When LaFe3Ge2 [P63/mmc] is calculated with DFT (r2SCAN), the magnetisation is 0.79 T and the spin polarisation at Fermi level is -15 %. We ran r2SCAN+SOC on Ca2Ir2Si [C2/c] (remark: The undoped crystal's own electrons and holes change the coefficient by 10 μV/K or more up to 10²¹ per cm³ at 300 K, up to 10²¹ at 600 K and up to 10²¹ at 900 K, and the second set's often at heavier doping and lower temperature too. Those values, of which some even have their sign reversed, hang on the overlap, and on giving electrons and holes the same relaxation time. HSE06 gives these bands no gap) and found that its undoped Seebeck coefficient (300 K) is -9 μV/K, its undoped Seebeck coefficient (600 K) is -16 μV/K and its undoped Seebeck coefficient (900 K) is -20 μV/K. When merenskyite (palladium ditelluride) is calculated with r2SCAN+rVV10, the absorption of a small sphere in water (400 to 700 nm) is 14 μm²/μm³ and the absorption of a small sphere in water (700 to 1350 nm) is 2.9 μm²/μm³. When monoclinic MnIrTe₄ [P2/m] is calculated with r2SCAN+rVV10, the field gradient Vzz (Mn) is 2.04 ×10²¹ V/m², the field gradient's asymmetry (Mn) is 0.31, the quadrupole coupling size (Mn) is 16.3 MHz and the highest NQR line (Mn) is 4.80 MHz. When A15 molybdenum is calculated with DFT (r2SCAN), the volume is 15.9 Å³ per atom. Experimentally, Mo (Im-3m) has a volume of 15.58 Å³/atom (diffraction). We ran r2SCAN+SOC on electrons in SrRh2(SeO3)4 [P2/m] and found that its Seebeck coefficient at 300 K (doping 1e+18 per cm³) is -691 μV/K, its Seebeck coefficient at 300 K (doping 1e+19 per cm³) is -493 μV/K, its Seebeck coefficient at 300 K (doping 1e+20 per cm³) is -300 μV/K and its Seebeck coefficient at 300 K (doping 1e+21 per cm³) is -125 μV/K. We ran r2SCAN+rVV10 on amorphous Si₀.₆₈Al₀.₃₂O₀.₇₅N₀.₇₂ (remark: a learned potential made the glass) and found that its harmonic heat capacity (100 K) is 0.200 J/(g K), its harmonic heat capacity (150 K) is 0.359 J/(g K), its harmonic heat capacity (200 K) is 0.502 J/(g K), its harmonic heat capacity (250 K) is 0.624 J/(g K), its harmonic heat capacity (300 K) is 0.726 J/(g K) and its harmonic heat capacity (400 K) is 0.877 J/(g K). We ran r2SCAN+U on monoclinic CsTlPuCl₆ [Cc] and found that its energy of formation is -1.97 eV per atom. We ran DFT (r2SCAN) on tetragonal SrLaAlO₄ (strontium lanthanum aluminate) [I4mm] (remark: signs depend on the cell's orientation) and found that its second-harmonic coefficient (d33) is 3.39 pm/V and its second-harmonic coefficient (d31) is -2.29 pm/V. We ran DFT (r2SCAN) on tetragonal La₃MnN₅ [I4/mcm] and found that its largest atomic moment is 0.83 μB, its magnetisation is 0.09 T, its size of the spin polarisation at Fermi level is 100 % and its lead of parallel spins over the best other order is 25 meV per magnetic atom. When monoclinic Ga₂Se₃S₂ [Cm] is calculated with SCAN (remark: doubtful: it includes the strain energy of another functional's geometry), the energy of mixing from Ga2Se5 and Ga2S5 in the I4/m structure is -36.57 meV/atom. We ran DFT (r2SCAN) on rhombohedral Zr₇Sn₂N₆ [R3̄m] and found that its net moment is 0.00 μB per atom. When monoclinic GeH₂At₂ [C2/m] is calculated with hybrid DFT (HSE06), the theoretical least direct gap is 2.55 eV, the theoretical band gap with spin-orbit coupling is 1.51 eV and the theoretical least direct gap with spin-orbit coupling is 1.81 eV. When Ba5AgGa2 [I4/mcm] is calculated with DFT (r2SCAN), the unscreened plasma energy of free electrons is 1.64 eV, the least unscreened plasma energy over polarisations is 1.52 eV, the lowest plasmon is 8.50 eV, the plasmonic quality −ε1/ε2 at 633 nm is 0.78, the sunlight absorbed by an opaque piece is 45 % and the daylight through a 10 nm film is 49 %. We ran DFT-LDA on monoclinic BaNb₂O₆ (barium metaniobate) [C2/m] (remark: doubtful) and found that its hole mass (harmonic mean over directions) is 1.177 m_e. When monoclinic Pr₂Fe₂Si₂C [C2/m] is calculated with DFT (r2SCAN), the states at the Fermi level is 0.28 per eV per atom. When bixbyite-type nickel(III) oxide is calculated with SevenNet-0 (machine-learned potential), the longitudinal speed of sound in a polycrystal is 5.412 km/s, the transverse speed of sound in a polycrystal is 2.562 km/s and the elastic Debye temperature is 399.1 K. We ran DFT (r2SCAN) on tetragonal NiAu₆Zn [P4/mmm] and found that its interband ε2 (0.5 eV) is 73, its interband ε2 (0.75 eV) is 37, its interband ε2 (1 eV) is 27, its interband ε2 (1.25 eV) is 21, its interband ε2 (1.5 eV) is 17 and its interband ε2 (2 eV) is 11. We ran r2SCAN+rVV10 on monoclinic CsK₃U₂Te₆ [C2/m] and found that its band centre from the Fermi level (filled shells, U 5f) is -0.79 eV, its electrons per atom (filled shells, Te 5s) is 1.7, its band centre from the Fermi level (filled shells, Te 5s) is -10.42 eV, its electrons per atom (filled shells, Te 5p) is 4.7 and its band centre from the Fermi level (filled shells, Te 5p) is -1.92 eV. When Fm3̄m Au (111)/Fm3̄m Ba₂MgWO₆ (111) is calculated with r2SCAN+rVV10 with HSE06 band edges (remark: this method failed a lab check: a barrier's change between two metals on one substrate), the electron barrier is 2.69 eV and the hole barrier is 1.60 eV. When rhombohedral K₃Ce₃PuS₈ [R3̄m] is calculated with hybrid DFT (HSE06), the theoretical band gap is 1.23 eV. When tetragonal SrRhGa₄Ge₂ [P4/mmm] is calculated with DFT (r2SCAN), the field gradient Vzz (Sr) is 2.97 ×10²¹ V/m², the field gradient's asymmetry (Sr) is 0.00, the quadrupole coupling size (Sr) is 21.9 MHz, the highest NQR line (Sr) is 3.65 MHz, the field gradient Vzz (Rh) is -2.58 ×10²¹ V/m² and the field gradient's asymmetry (Rh) is 0.00. We ran DFT (r2SCAN) on orthorhombic ScTi₂P [Cmcm] and found that its volume is 17.1 Å³ per atom. We ran r2SCAN+rVV10 on YVSeS3 [P-1] and found that its energy above hull is 132 meV/atom, its cohesive energy is 4.94 eV/atom and its density is 3.46 g/cm³. When Zr_La in orthorhombic Sr₂LaGaO₅ [Fmmm] is calculated with hybrid DFT (HSE06), the transition level above valence band (+1/-1) is 3.99 eV and the transition level below conduction band (+1/-1) is 1.00 eV. We ran DFT (r2SCAN) on tetragonal Mg₃ZnTe₄ [I4̄2m] and found that its volume is 32.5 Å³ per atom. We ran DFT (r2SCAN) on monoclinic Sr₂Cu₂Zn₃ [C2/m] and found that its unscreened plasma energy of free electrons is 4.93 eV, its least unscreened plasma energy over polarisations is 3.78 eV, its lowest plasmon is 10.62 eV, its plasmonic quality −ε1/ε2 at 633 nm is 0.87, its sunlight absorbed by an opaque piece is 33 % and its daylight through a 10 nm film is 40 %. We ran WC on triclinic SrPS₄ [P1̄] (remark: doubtful) and found that its mean electron mass is 1.89 electron masses. We ran a dielectric-dependent hybrid+SOC on the LaAlₓY₁₋ₓO₃ (x = 0.5)/KNbO₃ interface, pseudomorphic on LaAl₀.₅Y₀.₅O₃(001) (remark: this method failed a lab check: barrier for electrons) and found that its electron barrier from the first layer into the second is -3.650 eV. When electrons in CaAl2O4 [P63] is calculated with r2SCAN+SOC, the Seebeck coefficient at 900 K (doping 1e+18 per cm³) is -534 μV/K, the Seebeck coefficient at 900 K (doping 1e+19 per cm³) is -337 μV/K and the Seebeck coefficient at 900 K (doping 1e+20 per cm³) is -156 μV/K. When the B_Si-Al_Si associate in 4H-silicon carbide [P6₃mc] is calculated with hybrid DFT (HSE06), the transition level above valence band (0/-1) is 0.39 eV, the transition level below conduction band (0/-1) is 2.75 eV, the transition level above valence band (-1/-2) is 0.98 eV and the transition level below conduction band (-1/-2) is 2.16 eV. We ran rVV10 on trigonal HfSn₃S₃Se₅ [P3m1] (uniaxial strain ε = +0.5% along [112̄0]) and found that its lowest optical phonon at the zone centre (negative if imaginary) is 14.60 cm⁻¹.